Q: What does rev-vdW-DF2 give for Ge2MoSe2F4 [P-6m2]?
A: The net magnetization is 0.00 μ_B/atom.

Q: What does r2SCAN meta-GGA give for CaNiAsH2 [P-6m2]?
A: The ρ(300 K) for 8 nm × 8 nm wire from r2SCAN is 30.8 uOhm cm.

Q: What does G0W0 with spin-orbit coupling give for Ra2AsCl [R-3m]?
A: The theoretical band gap Eg is 2.07 eV.

Task: estimate the r2SCAN meta-GGA result for B19 Ti2NiCu [Pmm2].
Answer: density ρ 6.62 g/cm3 and N(EF) 0.82 per eV per atom

Task: estimate the DFT (PBEsol) result for ordered Ti0.5Zr0.5Ni [Fm-3m] (remark: without LO-TO splitting).
Answer: top zone-centre optical mode 229 cm^-1

Q: What does DD-r2SCANH with spin-orbit coupling give for the lanthanum titanium niobium oxide LaTiNbO6 [Pna21]?
A: The offset of the lowest direct gap above the band gap computed with DD-r²SCANH is 0.00 eV.

As measured, NaRhO2 (R-3m) has a band gap of 1.8 eV (298 K, UV-vis diffuse reflectance).
Q: What does GW (G₀W₀@PBE) give for O3-NaRhO2?
A: The theoretical band gap Eg is 2.50 eV.

Task: estimate the r2SCAN meta-GGA result for the sodium barium tantalum oxide Na2Ba2Ta3O10 [I4/mmm].
Answer: density ρ 7.39 g/cm3, cohesive energy (E_coh) 6.45 eV per atom and N(EF) 0.21 per eV per atom

Task: estimate the r2SCAN+rVV10 result for diindium pentatelluride(I).
Answer: density ρ 5.87 g/cm3, E_hull (compound itself excluded from the hull) -11 meV atom⁻¹ and cohesive energy (E_coh) 2.85 eV per atom

Q: What does rev-vdW-DF2 give for Lu2(NO2)Cl5 [Cm]?
A: The density ρ is 3.81 g/cm3 and the E_hull (compound itself excluded from the hull) is 117 meV atom⁻¹.

Q: What does r2SCAN+rVV10 give for rubidium tin triiodide (RbSnI3) [R3c]?
A: The theoretical EP at the smallest direct gap is 5.93 eV.

Task: estimate the r2SCAN meta-GGA result for the cesium indium aluminum hydride Cs2InAlH6 [Fm-3m].
Answer: density ρ 4.05 g/cm3, E_hull (compound itself excluded from the hull) 128 meV atom⁻¹ and cohesive energy (E_coh) 2.30 eV per atom

Q: What does r2SCAN+rVV10 give for Ca2PCl [R-3m]?
A: The effective mass of electrons is 0.48 m_e.

Q: What does DFT (PBE) give for C15 HfW2 [Fd-3m]?
A: The DOS near EF (about ±0.2 eV) is 0.439 states/eV per atom.

Q: What does DFT (PBEsol) give for the lithium zinc cadmium arsenide Li4Zn3CdAs4 [P-43m]?
A: The E_f is -0.49 eV per atom.

Task: estimate the HSE06 hybrid DFT result for antifluorite dicopper telluride (remark: without LO-TO splitting).
Answer: top zone-centre optical mode 106 cm^-1

Q: What does HSE06@PBE give for fluorite-type mercury difluoride (in the CdF2 lattice)?
A: The theoretical smallest valence-to-conduction band gap at the same k-point is 2.951 eV.

Q: What does PBE+D3(BJ) give for SnMoSe3Te [P3m1]?
A: The E_f is -0.29 eV per atom.

Task: estimate the r2SCAN with spin-orbit coupling result for the rubidium silver telluride RbAgTe [Pnma].
Answer: spin splitting at the top of the valence band with the r2SCAN meta-GGA 0.000 meV, r2SCAN Rashba coefficient αR at the valence band maximum 0.00 eV Å, r²SCAN spin-splitting energy ΔE at the CBM 0.000 meV, αR (CBM, r2SCAN) 0.00 eV Å and valence-band-edge valley splitting calculated with r²SCAN 0.000 meV

Q: What does r2SCAN meta-GGA give for intermetallic Mg2RhPd [Fm-3m]?
A: The theoretical band gap Eg is 0.00 eV.

Q: What does PBEsol with the coupling to phonons give for LaNiPt4 [P-6m2]?
A: The Sommerfeld coefficient is 13.60 mJ/(mol K²).

Task: estimate the vdW-DF result for the lithium copper hydride LiCuH2 [P4/mmm].
Answer: theoretical band gap Eg 0.00 eV

Experiment gives unstrained SrF2 (Fm-3m) a volume of 15.54 Å³/atom (diffraction).
Task: estimate the WC result for cubic SrF2 [Fm-3m] (-1.5% biaxial strain in the (110) plane).
Answer: volume 15.7 Å³/atom

Q: What does DFT-LDA give for caesium auride (CsAu) [Pm-3m] (+2.4% (110) biaxial strain)?
A: The orientationally averaged effective hole mass (harmonic average) is 0.158 m_e.

As measured, CaZn2N2 (crystalline CaZn2N2, P-3m1) has a band gap of 1.9 eV (powder, 300 K, optical absorption).
Task: estimate the DD-RSH-CAM with spin-orbit coupling result for the calcium zinc nitride CaZn2N2 [P63/mmc].
Answer: theoretical band gap Eg 1.76 eV

Experiment gives Ge (Fd-3m) at ambient pressure a volume of 22.64 Å³/atom (298 K, diffraction).
Task: estimate the GFN1-xTB (tight binding) result for germanium (Ge) (under 1.5 GPa pressure).
Answer: volume 23.9 Å³/atom

Task: estimate the vdW-DF2 result for TiW4Ru5 [P4/mmm].
Answer: volume 15.9 Å³/atom

Q: What does PBE+D3(BJ) give for a 2D sheet of diantimony triselenide (Sb2Se3) [Pnma] (number of layers: 2)?
A: The cleaving energy is 0.55 J/m2.

Task: estimate the HSE06 hybrid DFT result for the barium magnesium mercury oxide Ba2MgHgO4 [P4/mmm].
Answer: theoretical smallest direct gap 2.62 eV

Task: estimate the r2SCAN+rVV10 result for intermetallic CuAg3Al8 [P4/mmm].
Answer: largest principal plasma frequency 8.40 eV and plasma frequency anisotropy (ωp,max − ωp,min) 3.41 eV

Q: What does rev-vdW-DF2 give for HgCdOCl2 [P3m1]?
A: The density ρ is 5.75 g/cm3 and the E_hull (compound itself excluded from the hull) is 106 meV atom⁻¹.

Q: What does DFT (PBEsol) give for the niobium molybdenum nitride NbMo3N4 [P-6m2]?
A: The DOS near EF (about ±0.2 eV) is 0.338 states/eV per atom, the VRH shear modulus G is 235.8 GPa, the polycrystalline Young's modulus (Hill) is 583.2 GPa, the stiffness matrix element C11 is 630.8 GPa, the stiffness matrix element C12 is 202.2 GPa and the stiffness matrix element C13 is 223.0 GPa.